According to hybrid DFT (HSE06), PtSiS in Pmn21 has a calculated band gap of 1.07 eV. According to DFT (r2SCAN), MnZn in Fd-3m has a volume of 13.9 Å³/atom. Measurements on MnZn (Pm-3m) find a volume of 14.47 Å³/atom (diffraction). At the r2SCAN+U level, NaMnPd2O6 in C2/m shows a density of 4.82 g/cm³. According to DFT-PBEsol, ordered Ta0.5Nb0.5P in P-6m2 has a resistivity times mean free path, ρλ (mean over directions) of 47.05 10⁻¹⁶ Ω m², a resistivity times mean free path, ρλ (in the basal plane) of 56.12 10⁻¹⁶ Ω m², a resistivity times mean free path, ρλ (along c) of 35.56 10⁻¹⁶ Ω m², a Poisson's ratio (Hill average) of 0.244, a longitudinal speed of sound in a polycrystal of 6.496 km/s and a transverse speed of sound in a polycrystal of 3.782 km/s. At the DFT (r2SCAN) level, CsCl-type MgRh in Pm-3m shows a volume of 14.7 Å³/atom. In the lab, it shows a volume of 14.88 Å³/atom (diffraction). According to the Bethe-Salpeter equation (on r2SCAN's bands), cesium hexafluorobromate in R-3 has a binding energy of the lowest singlet exciton by the Bethe-Salpeter equation of 2.535 eV, a height of the first bright exciton above the lowest singlet of 0.000 meV, a total oscillator strength of the first bright exciton of 1.09 per nm³, a best-polarised oscillator strength of the first bright exciton of 1.6 per nm³ and a height of the lowest singlet exciton above the lowest triplet of 1781.7 meV. According to r2SCAN+rVV10 with independent particles and HSE06's gap, at 589 nm, WTeO5 in P21 (gap: HSE06, wavelength: 589, thickness: 500) has a refractive index at 589 nm, if that lies below the direct gap of 2.26 and a birefringence at 589 nm, if that lies below the direct gap of 0.205. According to DD-r2SCANH with spin-orbit coupling, Rb5K5Cd3O8 in Cm has a calculated band gap of 3.70 eV. According to DFT-PBE, Na2BrF in P4/mmm has a volume of 21.5 Å³/atom. According to PET-MAD-S 1.6 (machine-learned potential), TiRuGe in P4/nmm has a bulk modulus of 151 GPa. At the DFT-PBEsol level, CaNiZnSi in Cmcm shows a calculated band gap of 0.00 eV. At the DFT-PBE level, Sc3Ru3PS2 in P-62m shows a calculated band gap of 0.00 eV. According to DFT (r2SCAN), ordered Y2Sn0.5Ge1.5O7 in R-3m has a density-of-states mass of the electrons of 0.35 mₑ, an electron mass in the lightest direction of 0.35 mₑ, an electron mass in the heaviest direction of 0.38 mₑ, an electrons' distance to the next band at their edge of 1.37 eV, a density-of-states mass of the holes of 6.93 mₑ and a hole mass in the lightest direction of 1.34 mₑ. At the DFT (r2SCAN) level, Cs2SnSbAs in C2/m shows a net moment of 0.00 μB/atom. At the r2SCAN+D3(BJ) level, ordered In0.25Al0.75P in P-4m2 (remark: doubtful: it includes the strain energy of another functional's geometry) shows an energy of formation of -0.63 eV/atom. According to DFT (r2SCAN), K2VO2(PO4) in P21/c has a net moment of 0.00 μB/atom. At the DFT (r2SCAN) level, Sc3Ni2AgAl3 in P-62m shows a net moment of 0.00 μB/atom. According to r2SCAN+rVV10, LiLaSnS4 in Ama2 has a net moment of 0.00 μB/atom. At the PBEsol+DMFT at 600 K, paramagnetic level, K2CrS2 in Ibam (double counting: following, kelvin: 600) shows a gap of the paramagnet by DMFT of 0.0 eV, a paramagnet's largest lasting local moment along one axis by DMFT of 3.8 μB and a largest instantaneous local moment along one axis by DMFT of 3.94 μB. At the DFT (r2SCAN) level, MgVO2(PO4) in P1 shows an energy of formation of -2.56 eV/atom. At the r2SCAN+rVV10 level, CoMnSe2 in R3m shows a density of 5.00 g/cm³, an energy above competing phases of 45 meV/atom and a cohesive energy of 4.04 eV/atom. According to r2SCAN+rVV10, RbReN3Cl5 in Immm has a net moment of 0.00 μB/atom. At the DFT-PBE level, Cu4TiS4 in Cmc21 shows a net moment of 0.00 μB/atom. According to PET-MAD-S 1.6 (machine-learned potential), ordered Mg0.25Zn0.75Te in I-42m has an energy of formation of -0.71 eV/atom.